Task: estimate the OFR2 result for L12 MnNi3.
Answer: density of electronic states g(E) within roughly 0.4 eV on either side of the Fermi level 0.931 states/eV per atom, spin polarization near the Fermi level 7.28 % and maximum local spin moment 3.337 Bohr magnetons
As measured, it has an ordered moment of 3.5 μB (for Mn, roughly).

Q: What does r2SCAN+U give for NiGeWO6 (space group Pnc2, #30)?
A: The maximum local moment m_max is 1.70 Bohr magnetons, the saturation magnetization is 0.00 T and the min(E_non-FM) − EFM is -4 meV per magnetic atom.

Task: estimate the r2SCAN+rVV10 result for Sr2HgBiP (space group P21/m, #11).
Answer: absorption cross section per unit volume of a small sphere in water from 400 to 700 nm 13 μm²/μm³ and absorption cross section per unit volume of a small sphere in water from 700 to 1350 nm 1.6 μm²/μm³

Task: estimate the DFT-r2SCAN result for Sc2CuAl3 (space group P3m1, #156) (cell parameters taken from Sc2CuGa3).
Answer: elastic tensor component C33 122.4 GPa, elastic tensor component C44 88.93 GPa, Poisson's ratio (Hill) 0.225, polycrystalline longitudinal sound velocity 7.178 km/s, transverse elastic wave velocity in the polycrystal 4.274 km/s and Debye temperature ΘD from the average sound velocity 546.0 K

Task: estimate the DFT-HSE06 result for Dy3CuSiS7 (space group P63, #173) (remark: 4f levels left out).
Answer: calculated minimum direct energy gap 2.95 eV

Task: estimate the r2SCAN+rVV10 shifted to the HSE06 gap result for RbICl2 (space group R-3m).
Answer: n⊥c (λ = 589 nm) 1.71 and RI at 589 nm (along c) 2.49

Task: estimate the DFT-r2SCAN result for beta-boron suboxide.
Answer: formation energy relative to the convex hull 0.0 meV per atom, cohesive energy (E_coh) 6.47 eV atom⁻¹ and ρ 2.63 g/cm3
Measurements on B6O (B4C type, R-3m) find a density of 2.64 g/cm³ (powder).

Task: estimate the DFT-PBEsol result for Hf3TaCN3 (space group Pmm2, #25).
Answer: lowest optical-branch frequency at the BZ center (negative for an imaginary mode) 102.8 cm^-1, λep 0.845 and electronic mean free path at T = 300 K 4.257 nm

Task: estimate the r2SCAN+rVV10 result for the AuSn4(001) [Ccce]/GeSb2Te4(0001) [R-3m] interface.
Answer: shortest interatomic distance across the interface 3.10 angstrom

Q: What does r2SCAN+rVV10 give for Ba2NiGa (space group R3m)?
A: The d ln M/d ln V is -1.15 and the bulk modulus B is 16.7 GPa.

Q: What does DFT-r2SCAN give for Gd3B2N4 (space group Immm, #71)?
A: The calculated electronic band gap is 0.00 eV.

Task: estimate the DFT-r2SCAN result for the MnCo8 (100) surface (space group I4/mmm, #139).
Answer: surface energy per unit area 2.54 J m-2

Task: estimate the DFT-r2SCAN result for norsethite barium magnesium carbonate (space group R-3c, #167).
Answer: rms displacement of O along c at 298 K 0.149 angstrom and rms displacement of O perpendicular to c at 298 K 0.133 angstrom

Task: estimate the N12 result for Hf2ZnGa (space group Amm2, #38).
Answer: atomic volume 17.9 A^3/atom

Task: estimate the DFT-r2SCAN result for Cu3Al (space group Pm-3n) (remark: metallic, and in good metals electrons carry most of the heat).
Answer: B/G ratio 3.40, longitudinal speed of sound 5.26 km/s, shear sound velocity 2.42 km/s, average elastic wave velocity vm 2.72 km/s, Debye temperature θD 352 K and κL,min 1.1 W/(m K)

Task: estimate the PET-OMat-S (machine-learned potential) result for CoCuAu8 (space group Cmmm) (remark: not the ground state; doubtful: it relaxed to a cell whose proportions differ from the given one's by over 8%).
Answer: lowest optical-branch frequency at the BZ center (negative for an imaginary mode) 49.50 cm^-1